First-principles data

We ran r²SCAN on the Mössbauer hyperfine parameters of 193Ir in hexagonal Zr3IrCu2Al3 (P-62m) and found that its iridium isomer shift referenced to metallic iridium is 1.38 mm/s.
We ran r²SCAN on trigonal SrBiOsO6 (P-31c) and found that its magnetic moment per atom is 0.11 μB per atom.
When orthorhombic SrLa3Ni2O8 (Amm2) is calculated with r2SCAN+U, the pressure derivative of the band gap is -2.0 meV/GPa, the calculated volumetric deformation potential of the energy gap is 0.31 eV, the calculated aV (lowest direct gap) is -0.13 eV, the normalized volume derivative of the magnetic moment, (V/M)(dM/dV) is 0.35 and the bulk modulus under hydrostatic loading is 156 GPa.
When trigonal CsLiIrF6 (P312) is calculated with r²SCAN, the magnetic moment per atom is 0.11 μB per atom.
We ran r2SCAN+D3(BJ) on LiBa4AuC2O10 (I-42m) and found that its hole effective mass (harmonic mean over directions) is 4.569 mₑ.
We ran r²SCAN on NaAgPdCl6 (P42nm) and found that its enthalpy of formation is -0.92 eV per atom.
When tetragonal Sc2MoGe2 (P4/mbm) is calculated with r²SCAN, the cell volume per atom is 18.0 Å^3/atom.
We ran r²SCAN on SrNi3In2 (P6/mmm) and found that its absolute value of eQV_zz/h at the nickel nucleus is 0.501 MHz, its maximum nickel nuclear quadrupole resonance (NQR) frequency is 0.250 MHz, its principal EFG component Vzz at the In site is -12.7 ×10²¹ V/m², its In quadrupolar asymmetry parameter ηQ is 0.00, its absolute value of eQV_zz/h at the indium nucleus is 237 MHz and its maximum indium nuclear quadrupole resonance (NQR) frequency is 39.5 MHz.
We ran r2SCAN+rVV10 on tetragonal Na2AgAsSe4 (I-4) and found that its average QTAIM charge of Na is 0.87 e, its average QTAIM charge of Ag is 0.32 e, its average QTAIM charge of As is 0.64 e and its average QTAIM charge of Se is -0.67 e.
We ran r2SCAN+rVV10 on monoclinic LuInI6 (C2) and found that its In–I nearest-neighbor distance is 2.93 angstrom and its Lu–I nearest-neighbor distance is 2.97 angstrom.
When trigonal RbLiPtF6 (P-31c) is calculated with AM05, the enthalpy of formation is -2.20 eV per atom.
We ran G0W0 from r2SCAN (with r2SCAN's spin-orbit coupling added) on Sr2Ti3O8 (C2/m) and found that its calculated direct QP gap (G₀W₀+SOC) is 3.91 eV and its smallest vertical gap minus band gap by single-shot GW including spin-orbit effects is 0.24 eV.
We ran r2SCAN with HSE06 band edges on N_O in monoclinic CaO2 (C2/c) and found that its number of unpaired electrons in the +1 charge state is 0.00, its number of unpaired electrons in the 0 charge state is 1 and its number of unpaired electrons in the -1 charge state is 0.00.
When rhombohedral La2Rh3Au (R-3m) is calculated with r²SCAN, the average interband ε₂ between 800 and 2500 nm is 41.
We ran HSE06 on Sn2Ge4SiC (Fmm2) (+2.4% uniaxial strain along [001], other dimensions held) (remark: without LO-TO splitting) and found that its maximum zone-center phonon frequency (no LO-TO splitting) is 556 1/cm.
We ran r2SCANh on tetragonal CaSnO3 (P4/mbm) and found that its absorption edge at α = 10 μm⁻¹ is 5.047 eV, its spectral reflectance at 589 nm is 9.820 %, its refractive index at 589 nm is 1.913, its extinction coefficient k at 589 nm is 0.000, its refractive index at 193 nm is 2.212 and its extinction coefficient k at 193 nm is 0.337.
When cubic LuAl (Pm-3m) is calculated with optB86b-vdW, the electronic density of states near the Fermi level (within about 0.2 eV) is 0.411 states/eV per atom and the mean magnitude of the group velocity on the Fermi surface is 6.371 10⁵ m/s.
When a film of RuO2(110) [P42/mnm] on Ca3SnO(110) [Pm-3m] is calculated with r2SCAN+rVV10 (remark: this method failed a lab check: work of separation), the work of interfacial separation is 2.55 J m-2.
When orthorhombic K2Co3Se4 (Fmmm) is calculated with r²SCAN, the AFM–PM transition temperature TN is 170 K, the mean-field ordering temperature is 367 K, the Curie-Weiss temperature θCW is 365 K and the magnon bandwidth is 285 meV.
When orthorhombic CdMnS2 (Pmm2) is calculated with HSE06 (remark: not the ground state), the lowest optical-branch frequency at the BZ center (negative for an imaginary mode) is 40.31 1/cm.
We ran r2SCAN+rVV10 shifted to the HSE06 gap on triclinic C14H12N2O3 (P-1) and found that its refractive index extrapolated to infinite wavelength is 1.84, its ε∞ is 3.38, its refractive index at 589 nm is 1.90, its birefringence Δn at long wavelengths is 0.448, its birefringence (λ = 589 nm) is 0.527 and its V-number is 17.
When Re_Ti in amorphous Ti33.33O66.67 (at.%) (mean of the individual site values) is calculated with HSE06 (remark: this method missed its lab check; a learned potential made the glass), the unrelaxed charge transition level from E_VBM, +3 → +2 in the +3 geometry is 3.08 eV, the energy separation from the vertical +3 → +2 level up to the conduction band edge is 1.16 eV, the unrelaxed charge transition level from E_VBM, +2 → +3 in the +2 geometry is 1.09 eV, the energy separation from the vertical +2 → +3 level up to the conduction band edge is 3.15 eV, the unrelaxed charge transition level from E_VBM, +2 → +1 in the +2 geometry is 3.68 eV and the energy separation from the vertical +2 → +1 level up to the conduction band edge is 0.56 eV.
When rhombohedral NaMo3Re3Te6Se2 (R3) is calculated with r2SCAN+rVV10, the calculated VBM–CBM gap is 1.01 eV.
We ran r2SCAN+rVV10 on Rb2HgSe2 (Ibam) and found that its stiffness matrix element C44 is 3.1 GPa, its stiffness matrix element C55 is 7.7 GPa and its stiffness matrix element C66 is 6.6 GPa.
We ran r²SCAN on hexagonal ScRu6P4 (P-6m2) and found that its ρ(300 K) is 48.0 μΩ·cm.
When orthorhombic InCrS3 (Cmc21) is calculated with r2SCAN+rVV10, the stiffness matrix element C44 is 6.8 GPa, the stiffness matrix element C55 is 39.1 GPa and the stiffness matrix element C66 is 20.4 GPa.
We ran r2SCAN shifted to the HSE06 gap on TbCoH4 (Cmcm) (remark: 4f levels left out) and found that its calculated absorption onset energy minus bandgap is 0.93 eV, its photon energy at which the direct absorption coefficient reaches 10 μm⁻¹ is 2.58 eV, its 589 nm absorption coefficient due to k-conserving transitions is 2.4 per μm and its ideal PCE at 0.5 μm absorber thickness (direct transitions only) is 10.5 %.
We ran r²SCAN on trigonal V2C (P-3m1) and found that its B0 is 237 GPa.
We ran r2SCAN+rVV10 on tetragonal Ba7AuBi2O2 (I4/mmm) and found that its average Bader volume of Ba is 29.3 Å3, its average Bader volume of Au is 50.1 Å3, its average Bader volume of Bi is 61.2 Å3 and its average Bader volume of O is 16.3 Å3.
When NaHCl2 (Pnnm) (+4.5% uniaxial strain along [010]) is calculated with vdW-DF-cx (remark: doubtful), the hole effective mass (harmonic mean over directions) is 1.868 mₑ.
We ran r²SCAN on hexagonal Nb2Fe3Ir (P63/mmc) and found that its enthalpy of formation is -0.21 eV per atom.
When LaCoGe3 (I4mm) (+1% biaxial strain in the (001) plane) is calculated with PET-OMat-S (machine-learned potential), the cell volume per atom is 19.2 Å^3/atom. In the lab, unstrained LaCoGe3 (I4mm) shows a volume of 18.67 Å³/atom (diffraction).